At the r2SCAN+SOC level, orthorhombic GaAl5Cu4Sc2 in Cmmm shows a V/N of 15.5 Å3/atom.

According to HSE06 hybrid DFT, TlAlOS in Pca21 has a calculated E_gap of 2.00 eV.

At the r2SCAN meta-GGA level, tetragonal Sn3In12Sb in P4/mmm shows a bare Drude plasma energy of 7.82 eV, a lowest unscreened intraband plasma energy over electric-field directions of 6.22 eV, a lowest bulk plasmon energy of 11.70 eV, a plasmonic figure of merit −ε′/ε″ at 633 nm of 1.5, a solar absorptivity of the opaque material of 14 % and a visible transmittance T_vis at a film thickness of 10 nm of 13 %.

According to r2SCAN meta-GGA, orthorhombic CrTi8Sb2 in Immm has a shortest Ti–Cr distance of 2.34 Å, a NN Ti–Ti separation of 2.73 Å and a shortest Ti–Sb distance of 2.88 Å.

At the r2SCAN meta-GGA level, cubic BiYRa2O6 in Fm-3m shows a mean Bader charge on radium atoms of 1.62 e, a mean Bader charge on yttrium atoms of 2.21 e, a mean Bader charge on bismuth atoms of 2.59 e and a mean Bader charge on oxygen atoms of -1.34 e.

According to r2SCAN+rVV10, monoclinic C4H9CdCl3N2O in P2_1/c has an electron DOS mass m_de of 0.88 m_e, a N_c at 300 K of 2.1e+19 cm^-3, a splitting between the lowest and second-lowest conduction bands of 0.07 eV, a hole effective mass of 6.7 m_e, a DOS effective mass m*_DOS (holes) of 11 m_e and an effective DOS N_v (T = 300 K) of 9.4e+20 cm^-3.

According to a hybrid's calculation of manganese's light (HSE06 ΔSCF on r2SCAN+U's structure, scaled to measurement), SrCaF4 in P4/mmm has a Mn²⁺ photoluminescence (PL) energy of 2.4 eV.

At the HSE06 hybrid DFT level, aluminum on the zinc site (Al_Zn) in rhombohedral ordered ZnSe0.25S0.75 in R3m (site 3a at 0 0 0) shows a (+/0) CTL above the VBM of 2.69 eV and a (+/0) CTL below the CBM of 0.03 eV.

According to r2SCAN meta-GGA, a neutral vacancy on the zinc sublattice (V_Zn) in tetragonal zinc cyanamide in I-42d (Zn-rich) has an E_f of 5.30 eV.

According to DFT (PBEsol), La4RuAu in Cmmm has an enthalpy of formation of -0.24 eV per atom.

According to r2SCAN+rVV10, a SrS2(112)/SrBi2Ta2O9(100) stack has a shortest film–substrate distance of 2.38 Å and an interfacial dipole of -1.35 eV.

At the r2SCAN with HSE06 band edges level, N on O's site in Mg2CdO3 in P-3m1 (site 2d at 1/3 2/3 0.81, in the growth that favours it most) shows an E_form at the VBM (q = 0) of 3.70 eV and an E_form at the VBM (q = -1) of 5.67 eV.

At the HSE06 with spin–orbit coupling level, conduction-band electrons in orthorhombic calcium zinc arsenate hydroxide in P2_12_12_1 shows a thermoelectric power (TEP) at 300 K with doping of 1e+18 per cubic centimetre of -380 μV/K, a thermoelectric power (TEP) at 300 K with doping of 1e+19 per cubic centimetre of -191 μV/K and a thermoelectric power (TEP) at 300 K with doping of 1e+20 per cubic centimetre of -58 μV/K.

According to r2SCAN meta-GGA, monoclinic ZnMg2N2 in C2/m has a bulk modulus B_0 of 101 GPa.

At the r2SCAN with spin–orbit coupling level, free holes in rhombohedral indium monotelluride in R-3m (remark: The undoped crystal's own electrons and holes change the coefficient by 10 μV/K or more up to 10¹⁸ per cm³ at 600 K and up to 10¹⁹ at 900 K, and the second set's often at heavier doping and lower temperature too. Those values hang on the gap, and on giving electrons and holes the same relaxation time. r2SCAN usually makes a gap too narrow. HSE06 gives these bands a gap of 0.84 eV) shows a thermoelectric power (TEP) at 300 K with doping of 1e+18 per cubic centimetre of 351 μV/K, a thermoelectric power (TEP) at 300 K with doping of 1e+19 per cubic centimetre of 171 μV/K and a thermoelectric power (TEP) at 300 K with doping of 1e+20 per cubic centimetre of 55 μV/K.

At the SG4 level, cubic ZnNb3 in Pm-3m (on the lattice of Zr3Zn) shows a density of states within about 0.2 eV of the Fermi energy of 1.516 states/eV per atom, a mean Fermi velocity ⟨v_F⟩ of 2.899 10⁵ m/s, an orientationally averaged unscreened plasma frequency of 5.334 eV and a product of resistivity and electron mean free path, averaged over directions of 6.732 10⁻¹⁶ Ω m².

At the r2SCAN+rVV10 with HSE06 band edges level, oxygen on the arsenic site (O_As) in CaAl2Si2-type Mg2BaAs2 (in the growth that favours it most) shows an E_form at the VBM (q = +1) of 1.05 eV, an E_form at the VBM (q = 0) of 2.49 eV and an E_form at the VBM (q = -1) of 4.72 eV.

At the r2SCAN+rVV10 level, 2H-TaS2 in P63/mmc shows an energy barrier for interlayer sliding of 1.81 meV/Å² and a sliding energy barrier (higher value if there are two interlayer gaps) of 1.81 meV/Å².

According to r2SCAN meta-GGA, monoclinic tristrontium magnesium disilicate in C2/c (at 600 K) has a wavenumber below which vibrational modes carry 50% of the heat current of 83 cm^-1 and a wavenumber below which vibrational modes carry 90% of the heat current of 399 cm^-1.

According to DFT-LDA, tetragonal CuAl2Co in P4/mmm has a magnetization M of 0.06 μB/atom.

According to r2SCAN meta-GGA, tetragonal ZnAgSrSi2 in I-4m2 has a number of 4d electrons per silver atom in filled states of 9.8, an occupied Ag 4d band center relative to the Fermi level of -5.56 eV, a number of 3d electrons per zinc atom in filled states of 10, an occupied Zn 3d band center relative to the Fermi level of -7.69 eV, a number of 3p electrons per silicon atom in filled states of 3.7 and an occupied Si 3p band center relative to the Fermi level of -3.01 eV.

At the PET-OMAD-S (machine-learned potential) level, tetragonal Ag2BaSiSe4 in I-42m (+1% biaxial strain in the (001) plane) shows a V/N of 25.4 Å3/atom.

According to r2SCAN0, arsenic on the tellurium site (As_Te) (next to 4 Hg) in monoclinic Zn2Hg4Se3Te3 in Pm (1 in 6) (remark: doubtful) has a net magnetic moment of the simulation cell (spin only) of 0.001 Bohr magnetons and a largest local magnetic moment (spin contribution) of 0.002 Bohr magnetons.

At the r2SCAN+rVV10 level, RbTcBr5 in C2/c shows an E_above_hull of 123 meV per atom, an E_coh of 3.05 eV per atom and a theoretical density of 4.01 g/cm³.

At the HSE06 hybrid DFT level, tetragonal ZnAgCaSi2 in I-4m2 shows an enthalpy of formation of -0.30 eV per atom.

At the r2SCAN meta-GGA level, a (10-2) slab of monoclinic LaSiO3 in P2_1/c shows a γ_surf of 0.92 J/m².

At the r2SCAN meta-GGA level, scheelite-type potassium pertechnetate shows an E_above_hull of 0.0 meV per atom, an E_coh of 4.93 eV per atom and a theoretical density of 3.31 g/cm³.

At the MS2 level, spinel zinc cobaltite shows a calculated E_g^dir of 2.18 eV. In experiments on ZnCo2O4 (Fd-3m), the band gap is 1.3 eV (film, x-ray photoemission and absorption with optical spectroscopy).

According to r2SCAN meta-GGA, Pd5Au2Ga in I4/mmm has a CIE L* of 84, an a* value of 0.00, a CIELAB yellow-blue coordinate b* of 6 and a C*_ab of 6.

At the r2SCAN meta-GGA level, tetragonal Sr3Ge2 in P4/mbm (remark: metallic, and in good metals electrons carry most of the heat) shows a Pugh's ductility index (B/G) of 2.00, a longitudinal speed of sound of 3.60 km/s, a shear wave velocity of 1.97 km/s, a mean sound velocity v_m of 2.20 km/s, a Debye temperature θ_D of 205 K and a theoretical minimum κ_L of 0.41 W m-1 K-1.

At the r2SCAN+rVV10 level, rhombohedral Bi2Ag3K2Rb in R-3m shows a magnitude of C_Q(K) of 2.68 MHz, a highest K NQR frequency of 1.34 MHz, an EFG tensor eigenvalue V_zz for Ag of -16.4 ×10²¹ V/m², an asymmetry parameter of the electric field gradient at Ag of 0.21, an EFG tensor eigenvalue V_zz for Bi of 23.4 ×10²¹ V/m² and an asymmetry parameter of the electric field gradient at Bi of 0.00.

At the PET-OMat-S+D3(BJ) (machine-learned potential) level, orthorhombic GaInS3 in Cmc2_1 shows a lowest Γ-point phonon frequency excluding acoustic modes (imaginary reported as negative) of 39.92 cm^-1.